First-principles data

Within r2SCAN, SiTeS (I212121) is found to have a mean linear thermal expansion coefficient at 300 K of 10.05 10⁻⁶/K, a mean Grüneisen parameter at 300 K of 0.513, a heat capacity at constant pressure at 300 K of 65.70 J/(mol K) and an entropy at 298.15 K of 94.05 J/(mol K). Nb3Ru (Pm-3n) was studied in PET-OMAD-S (machine-learned potential), where its mean linear thermal expansion coefficient at 300 K equals 6.108 10⁻⁶/K, its mean Grüneisen parameter at 300 K equals 1.478, its heat capacity at constant pressure at 300 K equals 96.08 J/(mol K) and its entropy at 298.15 K equals 137.16 J/(mol K). Within r2SCAN, ordered Si0.5Ge0.5O2 (C222_1) is found to have a mean linear thermal expansion coefficient at 300 K of 12.21 10⁻⁶/K, a mean Grüneisen parameter at 300 K of 0.374, a heat capacity at constant pressure at 300 K of 48.42 J/(mol K) and an entropy at 298.15 K of 50.55 J/(mol K). zinc-blende MgSe (F-43m) (at 1 GPa) was studied in PBEsol, where its mean linear thermal expansion coefficient at 300 K equals 3.208 10⁻⁶/K, its mean Grüneisen parameter at 300 K equals 0.339, its heat capacity at constant pressure at 300 K equals 45.82 J/(mol K) and its entropy at 298.15 K equals 66.00 J/(mol K). When MgSe (rock salt, Fm-3m) at ambient pressure is measured, the heat capacity is 47.98 J/(mol K) (298 K) and the standard entropy is 62.76 J/(mol K) (298 K). Pd4Al7In (P-43m) was studied in PET-OMAD-S (machine-learned potential), where its mean linear thermal expansion coefficient at 300 K equals 13.11 10⁻⁶/K, its mean Grüneisen parameter at 300 K equals 2.067, its heat capacity at constant pressure at 300 K equals 282.6 J/(mol K) and its entropy at 298.15 K equals 358.8 J/(mol K). YScP2 (P4/mmm) was studied in LDA, where its mean linear thermal expansion coefficient at 300 K equals 9.235 10⁻⁶/K, its mean Grüneisen parameter at 300 K equals 1.482, its heat capacity at constant pressure at 300 K equals 90.48 J/(mol K) and its entropy at 298.15 K equals 100.92 J/(mol K). Within PBEsol, powellite (CaMoO4) is found to have a mean linear thermal expansion coefficient at 300 K of 12.43 10⁻⁶/K, a mean Grüneisen parameter at 300 K of 1.244, a heat capacity at constant pressure at 300 K of 115.08 J/(mol K) and an entropy at 298.15 K of 123.06 J/(mol K). Measurements on CaMoO4 (I41/a) find a linear thermal expansion coefficient of 15.9 10⁻⁶/K (scheelite, polycrystal, 298 to 1123 K, dilatometry), a Grüneisen parameter of 0.884 (293 K, Hill average from single-crystal elastic constants), a heat capacity of 114.3 J/(mol K) (single crystal, 298 K) and a standard entropy of 29.3 cal/(mol K) (298 K). CuTlSe2 (P-4m2) was studied in r2SCAN, where its mean linear thermal expansion coefficient at 300 K equals 9.252 10⁻⁶/K, its mean Grüneisen parameter at 300 K equals 0.987, its heat capacity at constant pressure at 300 K equals 97.28 J/(mol K) and its entropy at 298.15 K equals 172.60 J/(mol K). Experimentally, CuTlSe2 (I-42d) has a standard entropy of 180 J/(mol K) (at 298 K, by electromotive force measurements). Within PET-OMAD-S (machine-learned potential), B2 RuAl (Pm-3m) is found to have a mean linear thermal expansion coefficient at 300 K of 8.294 10⁻⁶/K, a mean Grüneisen parameter at 300 K of 1.818, a heat capacity at constant pressure at 300 K of 44.98 J/(mol K) and an entropy at 298.15 K of 50.68 J/(mol K). ordered Al0.25In0.75P (Cm) was studied in PET-OMAD-S (machine-learned potential), where its mean linear thermal expansion coefficient at 300 K equals 3.829 10⁻⁶/K, its mean Grüneisen parameter at 300 K equals 0.515, its heat capacity at constant pressure at 300 K equals 44.50 J/(mol K) and its entropy at 298.15 K equals 60.14 J/(mol K). WC-type MoP was studied in r2SCAN, where its mean linear thermal expansion coefficient at 300 K equals 5.449 10⁻⁶/K, its mean Grüneisen parameter at 300 K equals 1.504, its heat capacity at constant pressure at 300 K equals 42.96 J/(mol K) and its entropy at 298.15 K equals 41.38 J/(mol K). Within PET-OMAD-S (machine-learned potential), V2MoN3 (R32) is found to have a mean linear thermal expansion coefficient at 300 K of 5.906 10⁻⁶/K, a mean Grüneisen parameter at 300 K of 1.752, a heat capacity at constant pressure at 300 K of 105.78 J/(mol K) and an entropy at 298.15 K of 75.54 J/(mol K). Within LDA, rock-salt CsBr is found to have a mean linear thermal expansion coefficient at 300 K of 26.58 10⁻⁶/K, a mean Grüneisen parameter at 300 K of 1.408, a heat capacity at constant pressure at 300 K of 51.10 J/(mol K) and an entropy at 298.15 K of 112.10 J/(mol K). In experiments on CsBr (Pm-3m), the heat capacity is 52.9 J/(mol K) (298 K) and the standard entropy is 113 J/(mol K) (298 K). In experiments on CsBr (cubic, Pm-3m), the linear thermal expansion coefficient is 47 10⁻⁶/K (273 K). In experiments on CsBr (phase not stated), the Grüneisen parameter is 1.93 (at normal volume (V/V0 = 1)). Within r2SCAN, MgBe3P2N6 (P1) is found to have a mean linear thermal expansion coefficient at 300 K of 4.332 10⁻⁶/K, a mean Grüneisen parameter at 300 K of 1.056, a heat capacity at constant pressure at 300 K of 160.3 J/(mol K) and an entropy at 298.15 K of 97.08 J/(mol K). half-Heusler LiAlSi was studied in PET-OMAD-S (machine-learned potential), where its mean linear thermal expansion coefficient at 300 K equals 11.04 10⁻⁶/K, its mean Grüneisen parameter at 300 K equals 1.053, its heat capacity at constant pressure at 300 K equals 63.99 J/(mol K) and its entropy at 298.15 K equals 61.92 J/(mol K). chalcopyrite MgSiAs2 was studied in PBEsol, where its mean linear thermal expansion coefficient at 300 K equals 2.854 10⁻⁶/K, its mean Grüneisen parameter at 300 K equals 0.334, its heat capacity at constant pressure at 300 K equals 89.08 J/(mol K) and its entropy at 298.15 K equals 118.96 J/(mol K). scheelite-type ScVO4 (I41/a) was studied in r2SCAN, where its mean linear thermal expansion coefficient at 300 K equals 6.609 10⁻⁶/K, its mean Grüneisen parameter at 300 K equals 1.191, its heat capacity at constant pressure at 300 K equals 109.50 J/(mol K) and its entropy at 298.15 K equals 99.12 J/(mol K). In the lab, ScVO4 (zircon, I41/amd) shows a linear thermal expansion coefficient of 4.05 10⁻⁶/K (along a, 293 to 1473 K, high-temperature XRD). Nb3Sb (Pm-3n) was studied in r2SCAN, where its mean linear thermal expansion coefficient at 300 K equals 6.845 10⁻⁶/K, its mean Grüneisen parameter at 300 K equals 1.732, its heat capacity at constant pressure at 300 K equals 96.48 J/(mol K) and its entropy at 298.15 K equals 126.88 J/(mol K). As measured, Nb0.75Sb0.25 (alloy, Pm-3n) has a heat capacity of 24.45 J/(mol K) (300 K, heat-pulse calorimetry). NiPdIn2 (P4/mmm) was studied in r2SCAN, where its mean linear thermal expansion coefficient at 300 K equals 19.44 10⁻⁶/K, its mean Grüneisen parameter at 300 K equals 3.177, its heat capacity at constant pressure at 300 K equals 103.56 J/(mol K) and its entropy at 298.15 K equals 170.64 J/(mol K). Be3CdTe4 (Cm) was studied in r2SCAN, where its mean linear thermal expansion coefficient at 300 K equals 7.938 10⁻⁶/K, its mean Grüneisen parameter at 300 K equals 0.878, its heat capacity at constant pressure at 300 K equals 177.60 J/(mol K) and its entropy at 298.15 K equals 256.96 J/(mol K). Within r2SCAN, TiAlN2 (P4/mmm) is found to have a mean linear thermal expansion coefficient at 300 K of 7.431 10⁻⁶/K, a mean Grüneisen parameter at 300 K of 1.904, a heat capacity at constant pressure at 300 K of 71.72 J/(mol K) and an entropy at 298.15 K of 52.84 J/(mol K). Ni3PdO4 (Fmmm) was studied in PET-OMAD-S (machine-learned potential), where its mean linear thermal expansion coefficient at 300 K equals 5.300 10⁻⁶/K, its mean Grüneisen parameter at 300 K equals 0.938, its heat capacity at constant pressure at 300 K equals 148.72 J/(mol K) and its entropy at 298.15 K equals 139.04 J/(mol K). Within PBEsol, half-Heusler ScPtSb is found to have a mean linear thermal expansion coefficient at 300 K of 8.584 10⁻⁶/K, a mean Grüneisen parameter at 300 K of 1.736, a heat capacity at constant pressure at 300 K of 71.67 J/(mol K) and an entropy at 298.15 K of 103.14 J/(mol K). ScAlB4 (Pmmm) was studied in r2SCAN, where its mean linear thermal expansion coefficient at 300 K equals 7.638 10⁻⁶/K, its mean Grüneisen parameter at 300 K equals 1.570, its heat capacity at constant pressure at 300 K equals 96.48 J/(mol K) and its entropy at 298.15 K equals 69.60 J/(mol K).